Compound & Symmetry & Case & Theory & Remark & Result & experiment \\
\hline
Li3PS4 (lithium thiophosphate) & P-43m & - & HSE06 & - & volume 26.9 Å³/atom & - \\
B1 calcium oxide & - & - & PBEsol & - & volume 13.6 Å³/atom & volume = 13.94 Å³/atom (298 K, diffraction) \\
HfIr3 & Pm-3m & - & PBEsol & - & phonon-limited resistivity at 300 K 11.0 μΩ cm & - \\
CaCu3Zn2 & P6/mmm & - & r2SCAN & - & width of the hyperbolic range of photon energy 0.00 eV; chroma C* 13; lightness L* 89; redness a* 3; yellowness b* 12; least plasma energy over polarisations 5.98 eV & - \\
Li3H2F & P-3m1 & - & r2SCAN & - & energy of formation -1.36 eV/atom & - \\
CdI2-type hafnium diselenide & - & nanosheet, 1 layer & CHGNet 0.3.0+D3(BJ) (machine-learned potential) & - & cleavage energy 0.44 J/m2 & - \\
Pb2SbO3Cl & R3 & - & HSE06+D3 & - & theoretical least direct gap 3.30 eV; density 6.73 g/cm³; energy above competing phases 164 meV/atom & - \\
CsRb3H4 & Pm-3m & - & PET-OMAD-S (machine-learned potential) & - & volume 27.5 Å³/atom & - \\
SrCaBi & I4/mmm & - & r2SCAN & - & density 5.13 g/cm³; energy above competing phases 98 meV/atom; cohesive energy 2.91 eV/atom; states at Fermi level 0.37 per eV per atom & - \\
CsAgTeO3 & P1 & - & r²SCANh & - & theoretical band gap 3.78 eV & - \\
PbMoO4 (lead molybdate) & I41/amd & - & HSE06 & - & theoretical least direct gap 3.84 eV & - \\
ZnIn2S4 (zinc indium sulfide) & R3m & - & r²SCAN+rVV10 & - & volume 22.7 Å³/atom & volume = 22.90 Å³/atom (diffraction) \\
LiSb2Te & P-3m1 & - & r2SCAN & - & energy of formation -0.14 eV/atom & - \\
AlB2-type scandium diboride & - & - & r2SCAN & - & volume 10.1 Å³/atom & volume = 10.08 Å³/atom (diffraction) \\
K2PdBr4 (potassium tetrabromopalladate(II)) & P4/mmm & +3% uniaxial strain along [001], other dimensions held & SCAN & doubtful & hole mass (harmonic mean over directions) 3.640 m_e & - \\
FeCrO3(PO4) & P1 & - & r²SCANh & - & energy of formation -1.91 eV/atom & - \\
TaReO6 & R-3 & - & r2SCAN & - & bulk modulus 51 GPa & - \\
Nb2CAs MAX phase & P63/mmc & - & PBEsol & - & density 8.070 g/cm³; mean distance to the nearest neighbour 2.323 Å; lattice constant a 3.302 Å; lattice constant c 11.89 Å; mean distance from the As site to its 12 nearest neighbours 2.979 Å & density = 8.025 g/cm³ (theoretical density from lattice parameters), a = 3.31, c = 11.9 Å (MAX phase) \\
AuZrN2 & P63/mmc & - & PBE & - & density 8.76 g/cm³; energy above competing phases 470 meV/atom; cohesive energy 5.38 eV/atom; states at Fermi level 0.97 per eV per atom & - \\
AgNiF3 & Imm2 & - & r²SCAN+U & - & theoretical least direct gap 2.19 eV & - \\
TiSi2-type titanium digermanide(001) surface & - & 6.6 Å film & PBEsol & - & work function 4.12 eV & - \\
Na2BaTiS4 & I-42d & - & PBEsol & - & net moment 0.00 μB/atom & - \\
Y2Ag2Au & I4/mmm & - & r2SCAN & - & energy of formation -0.54 eV/atom & - \\
NaAg(CO3)2 & I4/mmm & - & r2SCAN & - & volume 20.2 Å³/atom & - \\
Li2Al & Cmcm & - & r2SCAN & - & density 1.35 g/cm³; energy above competing phases 24 meV/atom; cohesive energy 2.39 eV/atom; states at Fermi level 0.27 per eV per atom & - \\
NaDyPb2 & P4/mmm & - & r2SCAN & 4f moments left out; the magnetic order is undecided & largest atomic moment 0.15 μB; magnetisation 0.02 T; size of the spin polarisation at Fermi level 2 %; lead of parallel spins over the best other order 3 meV per magnetic atom & - \\
α-aluminum & - & +1% uniaxial strain along [001] & PBEsol & - & theoretical band gap 0.00 eV & unstrained Al (Fm-3m): band gap = 0 eV (a metal, no gap) \\
NaCuS & Cmcm & - & r²SCAN+rVV10 & - & theoretical Kane energy of the transition across the least direct gap 0.84 eV & - \\
ZrWMoO8 (zirconium tungsten molybdate) & P3m1 & - & r²SCAN+D4 & - & net moment 0.00 μB/atom & - \\
MnSbF8 & C2 & - & r²SCAN+U & - & energy of formation -2.52 eV/atom & - \\
BiZnO2Br & P4mm & - & optB86b-vdW & - & density 6.73 g/cm³; energy above competing phases 61 meV/atom & - \\
Hf2TlC MAX phase & - & - & PBEsol & - & rise of the phonon-limited resistivity with temperature at 300 K 0.38 % per K & - \\